Calculated properties

- ordered In₀.₅Al₀.₅N in Pmc2₁, nitrogen vacancy, site 2a at 0 0.19 0.59: r²SCAN with HSE06 band edges (remark: further charges may be stable) ZPL energy for electron capture by the +2 charge state 2.13 eV, lattice relaxation energy for electron capture by the +2 charge state 0.78 eV, ⟨ħω⟩ (e⁻ capture, initial q = +2) 39 meV, lower-bound Huang-Rhys factor for capture of an electron by the defect with charge +2 19.9, classical CC-diagram barrier to nonradiative electron trapping by a defect of charge +2 0.59 eV, emission peak energy for radiative electron capture in charge state +2 1.36 eV
- NbTa₅C₆ in P-3m1: DFT-PBEsol near-Fermi-level density of states (DOS, window half-width ≈ 0.4 eV) 0.322 states/eV per atom, Voigt–Reuss–Hill shear modulus 230.6 GPa, aggregate Young's modulus Y (VRH) 564.3 GPa, elastic stiffness constant C11 629.1 GPa, elastic stiffness constant C12 174.5 GPa, elastic stiffness constant C13 218.9 GPa
- CaSc₂O₄ (calcium scandate) in Cmcm, lithium at the calcium position: DD-RSH-CAM (remark: further charges may be stable) ε(1-/1+) − Ev 1.66 eV, Ec − ε(1-/1+) 4.25 eV
- BaIn₂O₄ in P2₁/m: DFT-r2SCAN vibrational Helmholtz energy A_vib at 50 K 52 meV/atom, vibrational Helmholtz energy A_vib at 100 K 50 meV/atom, vibrational Helmholtz energy A_vib at 200 K 38 meV/atom, vibrational Helmholtz energy A_vib at 298 K 17 meV/atom, vibrational Helmholtz energy A_vib at 600 K -85 meV/atom, vibrational Helmholtz energy A_vib at 1000 K -277 meV/atom
- MgTi₂C(11-20) surface in R-3m, 6.1 Å film: AM05 vacuum work function 2.73 eV
- Hf3GeO8 in Cmmm: DFT-PBEsol formation enthalpy -2.86 eV per atom
- ordered Mg₀.₅Cd₀.₅Te in Cm: r²SCAN+rVV10 average net Bader charge per Mg atom 1.60 e, average net Bader charge per Cd atom 0.62 e, average net Bader charge per Te atom -1.11 e
- cubic TiN(100)/cubic RbBr(100) interface: r²SCAN+rVV10 with HSE06 band edges (remark: this method failed a lab check: a barrier's change between two metals on one substrate) Ec − EF at the interface 1.22 eV, EF − Ev at the interface 4.14 eV
- Zr₃Ni₃As₄ in I-43d: r²SCAN + SOC electronic band gap at the r2SCAN+SOC level 0.88 eV
- Pb₃CdSnS₅ in R3m: DFT-PBEsol (remark: doubtful: the gap is so narrow that the bands may be inverted) effective mass of electrons 0.14 m_e
- BaLaTcN₄ in P2₁/m: DFT-r2SCAN calculated electronic band gap 2.17 eV
- Th₇Rh₃ in P6₃mc: DFT-r2SCAN C11 115 GPa, C12 63.4 GPa, C13 56.3 GPa, C33 120 GPa, C44 24.5 GPa
- V₂O₅ (vanadium pentoxide) in C2/m: r²SCAN+rVV10 principal component of the electric field gradient at the vanadium site -1.13 ×10²¹ V/m², asymmetry parameter of the electric field gradient at V 0.98, V quadrupolar coupling magnitude 1.42 MHz, highest NQR transition frequency for V 0.274 MHz [experiment: V2O5 (Pmmn): field gradient asymmetry 0.04 (for V, by nuclear magnetic resonance, on a single crystal), quadrupole coupling 0.805 MHz (for V, for ⁵¹V, by nuclear magnetic resonance, on a single crystal)]
- RuReO₄ in P-42₁m: DFT-r2SCAN formation enthalpy -1.40 eV per atom
- Sr2AuN in R3m: DFT-r2SCAN minimum strontium–nitrogen bond distance d_min 2.61 Å, minimum strontium–gold bond distance d_min 3.25 Å
- Y₅Tl₃(0001) surface in P6₃/mcm, 2 Y termination above Y₃Tl₃ and, on the other side, Y₃Tl₃ termination above 2 Y: DFT-r2SCAN mean surface energy γ 0.99 J/m², average of the principal surface stresses (mean of both faces, tension positive) 0.3 N/m